Simulation summary

monoclinic Sm2Si2O7 in #14 was studied in HSE06 (remark: 4f levels left out), where its computed least direct gap equals 6.50 eV.
Interstitial O in Sc4In2O9 in P-3c1 was studied in r2SCAN with HSE06 band edges, where its zero phonon line (electron capture at charge -1) equals 2.84 eV, its relaxation energy (electron capture at charge -1) equals 1.70 eV, its emission peak if radiative (electron capture at charge -1) equals 1.14 eV and its emission width at 300 K (electron capture at charge -1) equals 0.86 eV.
orthorhombic Tb4N2Te3 in #52 was studied in r2SCAN+rVV10, where its formation energy equals -1.8 eV per atom.
monoclinic IrRh2MnS8 in #10 was studied in r2SCAN, where its states at Fermi level with spin-orbit coupling equals 0.51 per eV per atom and its cohesive energy with spin-orbit coupling equals 4.12 eV/atom.
Within PBEsol+D4, a free-standing 2D crystal of orthorhombic InAuTe2 in #49 (layer count 1) is found to have a cleavage energy of 0.5 J/m².
Within PBEsol+DMFT at 600 K with a fixed double counting, rhombohedral ordered VFe2Ge0.5Si0.5 in #166 (double counting: fixed, bands: pbesol, kelvin: 600) (remark: with mostly assumed scattering) is found to have a paramagnet's power factor at 600 K by DMFT of 10.1 μW/(cm K²) and a paramagnet's electronic thermal conductivity at 600 K by DMFT of 9.8 W/(m K).
Within r2SCAN+rVV10, SrCaMgAsP in Cmc21 is found to have a computed least direct gap of 1.58 eV.
tetragonal MnK3H5 in #140 was studied in PBEsol (remark: not the ground state), where its largest spin moment on one atom equals 3.432 μB.
A substitutional Br impurity at the S site (Br(S)) (site 4 of 6) in monoclinic SnZrS3Se in #8 (doped with 8.33% bromine) was studied in PBEsol, where its density of states within about 0.4 eV of the Fermi level equals 0.193 states/eV per atom.
An In antisite on the Cu site (In(Cu)) in orthorhombic In2AuCuS4 in #42 was studied in r2SCAN with HSE06 band edges (remark: further charges may be stable), where its transition level above valence band (+2/+1) equals 1.66 eV, its transition level below conduction band (+2/+1) equals 0.10 eV, its transition level above valence band (+1/0) equals 1.70 eV and its transition level below conduction band (+1/0) equals 0.06 eV.
orthorhombic MoRb2O4 in #62 was studied in r2SCAN shifted to the HSE06 gap, where its onset of direct absorption at 1 per μm equals 6.18 eV, its computed onset above band gap equals 0.03 eV, its onset of direct absorption at 10 per μm equals 6.24 eV, its direct absorption at 589 nm equals 0.00 per μm and its efficiency of an ideal solar cell 0.5 μm thick by direct absorption equals 0.0 %.
Sr3Co2O6 in C2 was studied in r2SCAN+U, where its volume equals 13 Å³ per atom.
Within r2SCAN, monoclinic Au2RhCoLa8 in #10 is found to have a plasma frequency of 2.41 eV, a rms Fermi velocity of 2.54 ×10⁵ m/s, a resistivity times mean free path of 23.4 ×10⁻¹⁶ Ω m², a lowest plasma frequency of 2.02 eV, a highest plasma frequency of 2.78 eV and a resistivity times mean free path along best axis of 18.2 ×10⁻¹⁶ Ω m².
Within r2SCAN, AgScZrS4 in Imma (at 600 K) is found to have a lattice thermal conductivity of 1.3 W/(m K), an isotopically pure lattice thermal conductivity of 1.3 W/(m K), a lattice thermal conductivity in 100 nm grains of 1.0 W/(m K), a lattice thermal diffusivity of 0.68 mm²/s, an isochoric heat capacity of 1.83 MJ/(m³ K) and a heat capacity weighted anharmonic linewidth percent of frequency of 6.2.
orthorhombic Ag3AsSe4 in #31 was studied in r2SCAN+rVV10 shifted to the HSE06 gap, where its computed onset above band gap equals 0.12 eV, its onset of direct absorption at 10 per μm equals 1.88 eV, its direct absorption at 589 nm equals 21 per μm and its efficiency of an ideal solar cell 0.5 μm thick by direct absorption equals 26.5 %.
Within HSE06, the (101) surface of Rb2TeBr6 in I4/m (12.4 Å film) is found to have a computed band gap of 3.0 eV. As measured, bulk Rb2TeBr6 (Fm-3m) has an optical gap of 2.07 eV (powder, UV-visible absorption edge).